Calculated properties

## cesium vanadium bismuth antimonide (CsV3Bi4Sb) in P6/mmm
r2SCAN results
largest site-resolved magnetic moment: 1.65 μB
net magnetization: 0.03 T
unsigned degree of spin polarisation at E_F: 22 %
energy of the lowest non-ferromagnetic order relative to the ferromagnetic state: -97 meV per magnetic atom

## B2NP in Amm2, -3% uniaxial strain along [100]
LDA results
average volume per atom: 10.1 Å^3/atom

## potassium tin selenide (K2Sn2Se5) in C2/c, +2% biaxial strain in the (010) plane
mBJ results
reciprocal of the direction-averaged inverse hole effective mass: 1.113 m₀

## fcc Pd, +3.38% shear strain between [110] and [001]
PBEsol results
electronic DOS in a window of about ±0.2 eV centered on the Fermi energy: 2.083 states/eV per atom
average Fermi velocity: 3.003 10⁵ m/s
Drude ħω_p (rms average over x, y and z): 7.531 eV
direction-averaged ρλ: 4.071 10⁻¹⁶ Ω m²
E_strain: 3.762 meV atom⁻¹
shear stress component: 2.569 GPa
experiment: unstrained Pd (Fm-3m): plasma energy = 6.5 eV (crystalline, Drude range up to 0.16 eV, damping 0.16 eV, optical)

## CdI2-type MgI2
rev-vdW-DF2 results
magnetic moment: 0.00 Bohr magnetons per atom

## rubidium manganese selenide (Rb2MnSe2) in Ibam
r²SCAN+rVV10 results
crystal density: 3.96 g cm⁻³
energy above the lowest-energy combination of other phases: -36 meV atom⁻¹
cohesive energy E_c: 3.39 eV per atom

## Sr in Al16Ga17In3N36
VASP (PBE+U) results
transition level referenced to the VBM: 1.195 eV
log₁₀ of the hole capture rate constant: -9.79 cm³/s
DLTS peak temp.: 631 K
coefficient of radiative electron capture: 0.0625 10⁻¹³ cm³/s

## NaIr2Si2 in I4/mmm
anisotropic Eliashberg theory in r²SCAN results
r2SCAN superconducting critical temperature from the anisotropic Eliashberg equations: 0.6 K

## strontium beryllium silicide (SrBeSi) in P-6m2
PBEsol with the coupling to phonons results
Sommerfeld coefficient: 3.94 mJ/(mol K²)

## ordered Cs0.5Rb1.5O in P-4m2
r2SCAN results
crystal density: 4.32 g cm⁻³
energy above the lowest-energy combination of other phases: 26 meV atom⁻¹
cohesive energy E_c: 2.48 eV per atom

## fcc Ir in Fm-3m
PBE results
average volume per atom: 14.5 Å^3/atom
experiment: volume = 14.15 Å³/atom (diffraction)

## ordered ZnS0.5Te0.5 in P3m1, at 1 GPa
PBEsol results
remark: doubtful
phonon thermal conductivity along the c-axis at 300 K: 7.814 W/(m·K)

## cobalt sulfide (CoS) in F-43m, transition: Néel
r²SCAN fit to orders, mean field results
mean-field Néel temperature T_N from energy mapping: 538 K

## calcium tin iodide (CaSnI4) in P21/m
r²SCAN+rVV10, averaged at 300 K results
⟨m_h*⟩: 3.91 m₀

## B3 AlSb, +5.4% shear strain between [001] and [110]
PBEsol results
Voigt-Reuss-Hill Poisson ratio ν_VRH: 0.269
longitudinal wave velocity of the polycrystalline aggregate: 4.662 km/s
S-wave velocity of the polycrystalline material: 2.620 km/s
Θ_D (elastic): 282.1 K
experiment: unstrained AlSb (F-43m): longitudinal speed of sound = 4.91 km/s, transverse speed of sound = 2.84 km/s; unstrained AlSb (zincblende, F-43m): Poisson's ratio = 0.33, Debye temperature = 292 K (300 K)

## Eu2PaO4Cl in P4/mmm
HSE06 results
theoretical band-gap energy: 1.45 eV

## sodium gallium iodide (NaGaI2) in Cmcm
r²SCAN+rVV10 results
crystal density: 4.43 g cm⁻³
energy above the lowest-energy combination of other phases: 76 meV atom⁻¹
cohesive energy E_c: 2.63 eV per atom

## Cu2K2ClF5 in P4/mbm
r²SCAN+rVV10 results
magnetic moment: 0.00 Bohr magnetons per atom

## CdPbSb2As4P8 in Pnma
HSE06 results
theoretical min. direct gap: 1.36 eV

## LaCoC2 in Cc
r2SCAN results
magnetic moment: 0.00 Bohr magnetons per atom

## SrAg intermetallic in P4/mmm
r2SCAN results
remark: doubtful: it includes the strain energy of another functional's geometry
enthalpy of mixing ΔH_mix with respect to pure Fm-3m strontium and Fm-3m silver: -248.8 meV atom⁻¹

## thallium aluminum bromide (TlAlBr4) in C2/m, free-standing 2D crystal, 2 layers
PBE0@PBE results
theoretical band-gap energy: 4.15 eV

## tin lead oxide (SnPb3O4) in I4mm, free-standing 2D crystal, 2 layers
rev-vdW-DF2 results
cleaving energy: 0.36 J m-2

## defect chalcopyrite Al2HgS4
r²SCAN+D4 results
E_form: -0.99 eV per atom

## Sn2Sb2Se5 in P-3m1
r²SCAN+rVV10 results
average volume per atom: 27.0 Å^3/atom

## Ge2Sb2S5, free-standing 2D crystal, two layers, parallel, S over Sb
r²SCAN+rVV10 results
binding energy per unit area between the two layers: 0.285 J m-2

## HfTiCN in P4/mmm, on the lattice of HfZrCN
LDA results
electronic DOS in a window of about ±0.2 eV centered on the Fermi energy: 0.328 states/eV per atom
average Fermi velocity: 6.146 10⁵ m/s

## TaI2F7 in C2/c
rev-vdW-DF2 results
theoretical band-gap energy: 0.94 eV

## potassium oxide (K2O2) in Cmce
r2SCAN results
crystal density: 2.44 g cm⁻³
cohesive energy E_c: 3.03 eV per atom
experiment: density = 2.4 g/cm³

## KNaCo2O4 in I-4
r2SCAN results
magnetic moment: 0.00 Bohr magnetons per atom

## hexagonal WC in P-6m2, +0.75% biaxial strain in the (10-10) plane
PBEsol results
remark: without LO-TO splitting
top zone-centre optical mode: 613 1/cm

## silver chromium fluoride (AgCrF5) in C2/c
r2SCAN results
crystal density: 4.30 g cm⁻³
energy above the lowest-energy combination of other phases: 11 meV atom⁻¹
cohesive energy E_c: 3.87 eV per atom